Computed values

We ran DD-RSH-CAM on a vacant S site in orthorhombic RbKS (space group Pnma, No. 62) (remark: further charges may be stable) and found that its transition level above valence band (+2/+1) is 2.02 eV, its transition level below conduction band (+2/+1) is 2.70 eV, its transition level above valence band (+1/0) is 3.40 eV and its transition level below conduction band (+1/0) is 1.32 eV.

When triclinic Y2As4O9 (space group P-1, No. 2) is calculated with r2SCAN, the hole mass (at 12° from the normal to the ab plane) is 0.91 m_e, the hole mass (at 15° from b) is 3.7 m_e and the hole mass (at 24° from the normal to the bc plane) is 6.7 m_e.

When C12H12NO2P (space group P21) is calculated with r2SCAN+rVV10, the elastic constant (C44) is 5.9 GPa, the elastic constant (C55) is 2.6 GPa, the elastic constant (C66) is 2.4 GPa, the elastic constant (C15) is 0.4 GPa, the elastic constant (C25) is -0.1 GPa and the elastic constant (C35) is 1.1 GPa.

When TiRh5Al4 (space group P4/mmm) is calculated with r2SCAN, the field gradient Vzz (Ti) is -0.74 ×10²¹ V/m², the field gradient's asymmetry (Ti) is 0.00, the quadrupole coupling size (Ti) is 4.43 MHz and the highest NQR line (Ti) is 0.950 MHz.

We ran PBEsol on substitutional Ni on the Co site in cubic RuFeCoGa (space group F-43m, No. 216) (site fraction 1/8) and found that its density of states within about 0.4 eV of the Fermi level is 0.724 states/eV per atom, its spin polarisation near the Fermi level is 17.26 %, its net spin moment of the cell is 35 μB and its largest spin moment on one atom is 2.838 μB.

When orthorhombic In3AlAs2Sb2 (space group Cmm2, No. 35) (-1% uniaxial deformation along [010]) is calculated with r2SCAN, the volume is 30.0 Å³/atom.

When electrons in orthorhombic copper(I) tetrathiophosphate (Cu3PS4) (space group Pmn21, No. 31) is calculated with HSE06 + SOC, the Seebeck coefficient at 900 K (doping 1e+18 per cm³) is -737 μV/K, the Seebeck coefficient at 900 K (doping 1e+19 per cm³) is -539 μV/K, the Seebeck coefficient at 900 K (doping 1e+20 per cm³) is -342 μV/K and the Seebeck coefficient at 900 K (doping 1e+21 per cm³) is -152 μV/K.

When Sr3Cu2O5 (space group Immm) is calculated with r2SCAN, the elastic constant (C11) is 171 GPa, the elastic constant (C12) is 51.2 GPa, the elastic constant (C13) is 51.8 GPa, the elastic constant (C22) is 229 GPa, the elastic constant (C23) is 102 GPa and the elastic constant (C33) is 236 GPa.

When RbAlTe2 (space group I4/mcm) is calculated with r2SCAN+rVV10, the electron density of states mass is 0.37 m_e, the effective density of conduction states at 300 K is 5.6e+18 per cm³, the distance to the next conduction band is 1.51 eV, the hole mass is 0.78 m_e, the hole density of states mass is 2.8 m_e and the effective density of valence states at 300 K is 1.2e+20 per cm³.

We ran r2SCAN+U on MnInO3 (space group P-1) and found that its elastic constant (C11) is 287 GPa, its elastic constant (C12) is 142 GPa, its elastic constant (C13) is 115 GPa, its elastic constant (C22) is 249 GPa, its elastic constant (C23) is 112 GPa and its elastic constant (C33) is 242 GPa.

When Be on Ga's site next to N on O's site in beta-Ga2O3 (space group C2/m) is calculated with HSE06 (remark: Be_Ga–N_O(+6) has rearranged away from the named sites; the host may rearrange around Be_Ga–N_O(+6); Be_Ga–N_O(+6) may not be converged), the metastable transition level above valence band (+6/+5) is 0.69 eV and the metastable transition level below conduction band (+6/+5) is 3.50 eV.

When tetragonal Pd3Zn2 (space group P4/mmm, No. 123) is calculated with r2SCAN, the mean interband ε2 from 800 to 2500 nm is 31.

When tetragonal Ag2CdSiSe4 (space group I-42m, No. 121) (+1% uniaxial deformation along [001]) is calculated with LDA, the lowest optical phonon at the zone centre (negative if imaginary) is 17.59 cm⁻¹.

We ran PBEsol on tetragonal Co8Sn (space group I4/mmm, No. 139) (remark: without LO-TO splitting) and found that its highest zone-center phonon is 301 cm-1.

We ran PET-OMat-S (machine-learned potential) on cubic CoCuAl (space group F-43m, No. 216) and found that its volume is 14.1 Å³/atom.

We ran PBEsol on orthorhombic ZnCuSb2 (space group Amm2, No. 38) and found that its volume is 21.3 Å³/atom.

We ran r2SCAN + SOC on Ge3TeSe2 (space group P3m1) (remark: The undoped crystal's own electrons and holes change the coefficient by 10 μV/K or more up to 10¹⁸ per cm³ at 600 K and up to 10¹⁹ at 900 K, and the second set's often at heavier doping and lower temperature too. Those values, of which some even have their sign reversed, hang on the gap, and on giving electrons and holes the same relaxation time. r2SCAN usually makes a gap too narrow. HSE06 gives these bands a gap of 0.55 eV) and found that its undoped conductivity over relaxation time (a, 300 K) is 0.00081 ×10¹⁸ per Ω m s, its undoped conductivity over relaxation time (a, 600 K) is 0.14 ×10¹⁸ per Ω m s, its undoped conductivity over relaxation time (a, 900 K) is 1.1 ×10¹⁸ per Ω m s, its undoped conductivity over relaxation time (c, 600 K) is 0.17 ×10¹⁸ per Ω m s and its undoped conductivity over relaxation time (c, 900 K) is 1.2 ×10¹⁸ per Ω m s.

We ran r2SCAN on tetragonal Cu2GaAlS4 (space group I-42m, No. 121) (remark: signs depend on the cell's orientation) and found that its piezoelectric strain coefficient (d14) is -1.7 pC/N and its piezoelectric strain coefficient (d36) is -1.0 pC/N.

When a vacant Si site in α-Al4SiC4 is calculated with r2SCAN with HSE06 band edges, the unpaired electrons (charge +2) is 0.00, the unpaired electrons (charge +1) is 1, the unpaired electrons (charge 0) is 0.00, the unpaired electrons (charge -2) is 0.00, the unpaired electrons (charge -3) is 1 and the unpaired electrons (charge -4) is 0.00.

We ran r2SCAN on monoclinic Ca2Pt6Sb (space group C2/m, No. 12) and found that its reflectance (450 nm) is 52 %, its reflectance (550 nm) is 54 %, its reflectance (633 nm) is 60 % and its reflectance (650 nm) is 61 %.

We ran HSE06 on tetragonal Ba2NbS4 (space group I4/mmm, No. 139) and found that its calculated band gap is 0.00 eV.

When C10H16Br2N2Ni (space group P-1) is calculated with HSE06, the calculated least direct gap is 3.84 eV.

We ran rev-vdW-DF2 on 2H-WSe2 (space group P63/mmc) (+2.25% biaxial strain in the (0001) plane) (remark: without LO-TO splitting) and found that its highest zone-center phonon is 294 cm-1. Experimentally, unstrained WSe2 (P63/mmc) has a highest zone-centre phonon of 310 cm⁻¹ (resonant Raman scattering).

We ran r2SCAN on monoclinic Sr4BiO(PO4)3 (space group P21/m, No. 11) and found that its electron effective mass is 2.80 m_e.

When a random alloy of Cu0.5Ag1.5CdGeS4 (space group Pmn21, No. 31) is calculated with r2SCAN, the mean nearest neighbour distances (Ag–S) is 2.54 Å and the mean nearest neighbour distances (Cu–S) is 2.33 Å.

When monoclinic LiTl2GaI4 (space group P2/m, No. 10) is calculated with r2SCAN+rVV10 shifted to the HSE06 gap, the calculated onset above band gap is 0.34 eV, the onset of direct absorption at 10 per μm is 3.09 eV, the direct absorption at 589 nm is 0.31 per μm and the efficiency of an ideal solar cell 0.5 μm thick by direct absorption is 15.2 %.

When monoclinic Na2ReO3 (space group C2/m, No. 12) is calculated with r2SCAN, the volume is 11.4 Å³/atom.

When triclinic Ba2Cu7(AsO4)6 (space group P-1, No. 2) is calculated with r2SCAN, the rms displacement at 298 K (Ba, a) is 0.092 Å, the rms displacement at 298 K (Ba, b) is 0.104 Å, the rms displacement at 298 K (Ba, c) is 0.079 Å, the rms displacement at 298 K (Cu, a) is 0.090 Å, the rms displacement at 298 K (Cu, b) is 0.107 Å and the rms displacement at 298 K (Cu, c) is 0.086 Å.

When tetragonal PdAuAgIn (space group I-4m2, No. 119) is calculated with MS2, the density of states within about 0.2 eV of the Fermi level is 0.376 states/eV per atom and the mean Fermi velocity is 9.587 10⁵ m/s.

When orthorhombic scandium sesquiselenide (Sc2Se3) (space group Fddd, No. 70) is calculated with r2SCAN, the bulk over shear modulus is 1.46, the longitudinal sound speed is 4.70 km/s, the transverse sound speed is 2.81 km/s, the mean sound speed is 3.11 km/s, the Debye temperature is 320 K and the minimum lattice thermal conductivity is 0.69 W/(m K).

We ran HSE06 on monoclinic MgHgSe2 (space group Cm, No. 8) and found that its electronic permittivity is 6.22, its refractive index is 2.49, its birefringence is 0.076, its reflectance below the gap is 0.183 and its electronic polarisability is 16.6 Å³ per formula unit.

We ran r2SCAN on Ca2Pt4InGa3 (space group P-4m2) and found that its plasma frequency is 3.98 eV, its rms Fermi velocity is 5.06 ×10⁵ m/s, its resistivity times mean free path is 16.9 ×10⁻¹⁶ Ω m², its lowest plasma frequency is 3.47 eV, its highest plasma frequency is 4.22 eV and its resistivity times mean free path along best axis is 14.6 ×10⁻¹⁶ Ω m².